First-principles data

Sb3P (P-1); r2SCAN+D3(BJ) (remark: without LO-TO splitting); highest-frequency Γ mode without LO–TO splitting 303 cm-1
GdDyCu2O2Se2 (P4mm); r2SCAN meta-GGA; m*$_{DOS}$ (electrons) 0.28 m0; N$_c$ at room temperature 3.8e+18 cm⁻³; spacing of the two lowest conduction bands in the spin channel of the CBM 0.45 eV; m$_h$* 0.85 m0; effective hole mass for density of states calculations 2.4 m0; effective DOS N$_v$ (T = 300 K) 9.2e+19 cm⁻³
hcp strontium (P6$_3$/mmc); r2SCAN meta-GGA; volume per atom 57.1 Å³/atom [observed: Sr (Fm-3m): volume = 56.32 Å³/atom (diffraction)]
NaIn2I3 (Immm); r2SCAN+rVV10; energy above the ground-state hull 52 meV atom⁻¹; cohesive energy of the solid 2.58 eV atom⁻¹; mass per unit volume 4.57 g/cm³; SOC-corrected formation energy -0.771 eV atom⁻¹
CoCu$_3$S$_4$ (P$\bar{4}$3m); r2SCAN meta-GGA; density of states at the Fermi level 0.43 per eV per atom
Zr$_2$Cu$_4$Se$_3$S$_3$ (Cm); PET-OMAD-S+D3(BJ) (machine-learned potential); transverse acoustic velocity v$_T$ in polycrystalline form 2.096 km s⁻¹; θ$_D$ from elastic constants 265.9 K
Mn2NbAl (Fm-3m), double counting: fixed, bands: r2scan, kelvin: 600; r2SCAN+DMFT at 600 K with a fixed double counting, paramagnetic; paramagnetic DMFT band gap 0.0 eV; largest long-lived local moment along one axis in paramagnetic DMFT 0.80 μB; maximum instantaneous local moment along a single axis (DMFT) 2.02 μB
magnesium telluride (R3m); r2SCAN meta-GGA; n (E ⊥ c) 2.224; n (E ∥ c) 2.236
PtNi$_8$LaCa$_2$ (R$\bar{3}$m); r2SCAN meta-GGA; plasma energy 2.86 eV; v$_F$,rms 2.81 ×10⁵ m/s; bulk resistivity × electron mean free path 18.4 ×10⁻¹⁶ Ω m²; minimum unscreened plasma frequency 2.81 eV; largest intraband plasma frequency 2.89 eV; resistivity scaling figure of merit ρλ for the best axis 18.0 ×10⁻¹⁶ Ω m²
layered perovskite MoSr$_2$O$_4$ (I4/mmm); GGA-PBEsol; electronic density of states near the Fermi level (within about 0.2 eV) 0.357 states/eV per atom
C$_{13}$H$_{11}$Br$_2$NO$_3$S$_2$ (P$\bar{1}$); r2SCAN+rVV10 shifted to the HSE06 gap; long-wavelength limit of the optical refractive index n$_∞$ 1.99; clamped-ion dielectric permittivity ε(∞) 3.94; 589 nm refractive index 2.28; Δn(λ → ∞) 0.732; optical anisotropy Δn (589 nm) 1.303; direct-transition absorption onset at α = 1 × 10⁴ cm⁻¹ 2.52 eV
GaSeCl (Pnnm); r2SCAN+rVV10; energy above the ground-state hull 0.0 meV atom⁻¹; cohesive energy of the solid 3.39 eV atom⁻¹; mass per unit volume 4.07 g/cm³ [observed: GaSeCl (phase not stated): density = 3.54 g/cm³]
AuAg$_2$AsTe$_4$ (P2/m); r2SCAN+rVV10; second-order elastic constant C$_{46}$ 13.0 GPa
HgCdSeTe (R3m), +2% biaxial strain in the (0001) plane; r2SCAN meta-GGA; energy relative to the unstrained structure 6.060 meV atom⁻¹; average in-plane stress (tensile positive) 1.480 GPa
Zn$_4$IrNi$_{15}$ (P4/mmm); r2SCAN meta-GGA; Ir-projected spin moment magnitude from a calculation with spin-orbit coupling 0.67 μB; total spin magnetic moment with spin-orbit coupling 7.93 μB per formula unit
Ag$_5$PSe$_4$Cl$_2$ (Amm2); HSE06 hybrid DFT; computed smallest direct gap 2.10 eV; computed SOC-corrected band gap 1.82 eV
KYCl4 (P2/c); r2SCAN+rVV10; K 3p orbital occupancy per atom 6.0; centre of gravity of the occupied K 3p states with respect to the top of the valence band -10.99 eV; Y 4d orbital occupancy per atom 1.6; Cl 3p orbital occupancy per atom 5.5; centre of gravity of the occupied Cl 3p states with respect to the top of the valence band -1.33 eV
GaCrF$_4$ (C2/c), substitutional Ge impurity at the Ga site, 1 in 6; GGA-PBEsol; total spin magnetic moment of the cell 19 μB; maximum atom-resolved spin moment 2.647 μB
Ga$_2$IrY$_2$ (C2/m), 193Ir Mössbauer spectrum; r2SCAN meta-GGA; Ir isomer shift δ (vs. Ir metal) 0.65 mm/s
CuCNS (P6$_3$mc); r2SCAN meta-GGA (remark: doubtful: two programs disagree under PBEsol); frequency of the lowest Γ-point optical mode (negative values denote imaginary frequencies) 26.52 cm-1
silver bismuth sulfide (R$\bar{3}$m), holes; r2SCAN+SOC (remark: The undoped crystal's own electrons and holes change the coefficient by 10 μV/K or more up to 10¹⁹ per cm³ at 600 K and up to 10²⁰ at 900 K, and the second set's often at heavier doping and lower temperature too. Those values hang on the gap, and on giving electrons and holes the same relaxation time. r2SCAN usually makes a gap too narrow. HSE06 gives these bands a gap of 0.67 eV); maximum S²σ/τ at room temperature 45 ×10¹⁰ W/(m K² s); maximum S²σ/τ at 600 K 130 ×10¹⁰ W/(m K² s); maximum S²σ/τ at 900 K 190 ×10¹⁰ W/(m K² s)
Ta15W (Pm-3m); r2SCAN meta-GGA; volume per atom 17.9 Å³/atom
WTa$_2$Hf$_3$N$_6$ (P3m1), +3% uniaxial strain along [11-20]; optB88-vdW; electronic density of states near the Fermi level (within about 0.4 eV) 0.337 states/eV per atom
magnesium metagermanate (R32); DFT-LDA; computed VBM–CBM gap 3.25 eV [observed: MgGeO3 (Pbca): optical gap = 5.68 eV (polycrystal, 295 K, diffuse reflectance)]